With r2SCAN, we obtain for Ca4Ga8Sn3Ge in I4/mmm a formation energy per atom of -0.3 eV/atom.

With r2SCAN, we obtain for SnHfS3 in Pnma a formation energy per atom of -1.3 eV/atom.

Calculations on Na3ScO3 in Pm-3m with r2SCAN yield a formation energy per atom of -2.3 eV/atom.

Calculations on TaNiPt14 in P4/mmm with r2SCAN yield a formation energy per atom of -0.2 eV/atom.

Calculations on V2WMn2 in R-3m with MACE-MPA-0 (machine-learned potential) yield a formation energy per atom of -0.1 eV/atom.

Calculations on Zn2Ni2O3(O2) in R-3m with r2SCAN+U yield a formation energy per atom of -1.2 eV/atom.

With r2SCAN, we obtain for Sc5HfNi6 in Immm a formation energy per atom of -0.5 eV/atom.

Calculations on HfVO4 in I4_1md with r2SCAN yield a formation energy per atom of -3.1 eV/atom.

Calculations on Rb6AuCl4 in Cmcm with r2SCAN+rVV10 yield a formation energy per atom of -1.6 eV/atom.

With r2SCAN, we obtain for SrNi2Ir in Pmmn a formation energy per atom of -0.1 eV/atom.

With r2SCAN+rVV10, we obtain for K2BaThTe4 in P2/m a formation energy per atom of -1.6 eV/atom.

With r2SCAN, we obtain for Co2FeGa in Fm-3m a formation energy per atom of -0.3 eV/atom. Experiment gives it a formation enthalpy of -103.2 kJ/mol (powder, 298 K, high-temperature direct synthesis calorimetry).